{"formula": "ordered Hg₀.₇₅Zn₀.₂₅S", "sg": "P4̄3m", "xc": "hybrid DFT (HSE06)", "computed E_g [eV]": 1.04}
{"formula": "SnAuLaCa", "sg": "F4̄3m", "xc": "DFT (r2SCAN)", "computed E_g [eV]": 0.00}
{"formula": "Rb3Ag2CrCl9", "sg": "P-3m1", "xc": "hybrid DFT (HSE06)", "computed E_g [eV]": 0.00}
{"formula": "C10H32CuN2O14P4", "sg": "P-1", "xc": "hybrid DFT (HSE06)", "computed E_g [eV]": 4.76}
{"formula": "(GdₓY₁₋ₓ)₂WO₆ (x = 0.125)", "sg": "P2₁2₁2₁", "case": "random solid solution", "xc": "hybrid DFT (HSE06)", "computed E_g [eV]": 4.98}
{"formula": "NiCoCr₆Nb₂Ta₂", "sg": "P2/m", "xc": "r2SCAN+rVV10", "computed E_g [eV]": 0.00}
{"formula": "ZrPtAl", "sg": "P-62m", "xc": "DFT (r2SCAN)", "computed E_g [eV]": 0.00}
{"formula": "Cu2GaCl6", "sg": "P-1", "xc": "hybrid DFT (HSE06)", "computed E_g [eV]": 1.35}
{"formula": "ordered ZnGa₀.₅Al₀.₅", "sg": "C2/m", "xc": "HISS", "computed E_g [eV]": 0.00}
{"formula": "ordered Cd₀.₅Zn₀.₅Se", "sg": "P4̄m2", "xc": "GW (G0W0@r2SCAN)", "computed E_g [eV]": 2.12, "measured": "Cd0.5Zn0.5Se (alloy, F-43m): band gap 2.1 eV (experimental value quoted from Adachi's 2009 compilation)"}
{"formula": "RhCo₄RuMoTa", "sg": "Amm2", "case": "uniaxial strain ε = +1.5% along [100]", "xc": "hybrid DFT (HSE06)", "computed E_g [eV]": 0.00}
{"formula": "Sc₆O", "sg": "P3̄1m", "case": "-2.4% (0001) biaxial strain", "xc": "MS1", "computed E_g [eV]": 0.00}
{"formula": "Zn₃CdSe₂Te₂", "sg": "Cm", "case": "+3.6% (001) biaxial strain", "xc": "DFT (r2SCAN)", "computed E_g [eV]": 0.90}
{"formula": "Li2HfZrPt2Ga2", "sg": "P-4m2", "xc": "hybrid DFT (HSE06)", "computed E_g [eV]": 1.78}
{"formula": "AuSb₂O₆", "sg": "P4₂/mnm", "xc": "DFT (r2SCAN)", "computed E_g [eV]": 0.00}
{"formula": "Sr₂SiS₄", "sg": "Pnma", "xc": "hybrid DFT (HSE06)", "computed E_g [eV]": 4.01, "measured": "Sr2SiS4 (monoclinic P21/m): band gap 4.35 eV (powder, diffuse reflectance)"}